In3ZrSc12 in #123 was studied in r2SCAN, where its mean atomic volume equals 23.5 Å^3/atom.

A Ca-site vacancy in Hf4Ca3SrO12 in #6 (site 1b at 0.5 0.5 0.41) was studied in HSE06, where its transition level (2+/2-) above Ev equals 1.23 eV and its transition level (2+/2-) below Ec equals 4.84 eV.

Within r2SCAN, SrOsF6 in P-1 is found to have a 5d orbital population per Os atom (occupied states) of 5.4, a centroid of the occupied Os 5d PDOS (E_VBM = 0) of -3.89 eV, a 2p orbital population per F atom (occupied states) of 5.6 and a centroid of the occupied F 2p PDOS (E_VBM = 0) of -5.60 eV.

AlGa2Co in #63 was studied in r2SCAN, where its volume scaling exponent of the magnetic moment equals 2.58 and its bulk modulus B equals 114 GPa.

Cu2Sc3 in #123 was studied in r2SCAN, where its volume scaling exponent of the magnetic moment equals -0.61 and its bulk modulus B equals 81.5 GPa.

a Nb2TaK3B6O18(010) slab in #7 was studied in r2SCAN, where its surface formation energy equals 0.39 J m⁻².

Within r2SCAN, CuHfSiAs in #129 is found to have a second-order elastic constant C11 of 264 GPa, a second-order elastic constant C12 of 85.2 GPa, a second-order elastic constant C13 of 89.4 GPa, a second-order elastic constant C33 of 187 GPa, a second-order elastic constant C44 of 78.7 GPa and a second-order elastic constant C66 of 106 GPa.

Within r²SCAN+rVV10, cubic CsPbCl3 in Pm-3m is found to have an elastic modulus C33 of 63.1 GPa, an elastic modulus C44 of 5.4 GPa and an elastic modulus C66 of 5.4 GPa. Experimentally, it has a C44 of 5.04 GPa (by ultrasound).

Within r2SCAN, a VKO3(010) slab in #57 (terminated by O over K) is found to have an energy of occupied surface states above the valence band maximum of 0.31 eV and an isotropic part of the surface stress tensor (positive for tension) of 0.2 N/m.

Within r2SCAN, CrMg3N3 in #63 (remark: has imaginary modes) is found to have a wavenumber of the most imaginary phonon mode of -38 cm^-1, a maximum phonon frequency of 903 cm^-1 and a highest LO phonon frequency at Γ of 899 cm^-1.

Within r²SCAN+rVV10, PdY5Sb2 in #62 is found to have a Sb NQCC (absolute value) of 74.5 MHz and a highest ν_NQR(Sb) of 20.2 MHz.

CoP4O11 in #2 was studied in r²SCAN+U, where its mean Bader effective charge QB of Co equals 1.55 e, its mean Bader effective charge QB of P equals 3.88 e and its mean Bader effective charge QB of O equals -1.55 e.

Within r2SCAN, a-SiO2 with a Ni3Lu overlayer (remark: a learned potential made the glass) is found to have an effective gate work function φm,eff of 4.06 eV, a work function of the separated electrode of 3.29 eV and an unrelaxed W_sep of 2.05 J m⁻².

PaSrS3 in #62 was studied in r2SCAN, where its formation energy equals -2.15 eV per atom.

Within PBEsol, a Hf-for-Pt substitution in L12 Pt3Fe in #221 (1 in 24) (remark: not the ground state; doubtful) is found to have a total magnetization of the cell of 32.04 μ_B.

Within r2SCAN, Hf2Ni3Zn2 in R-3m is found to have an interband part of Im ε(ω) at a photon energy of 3 eV of 11 and an interband part of Im ε(ω) at a photon energy of 5 eV of 12.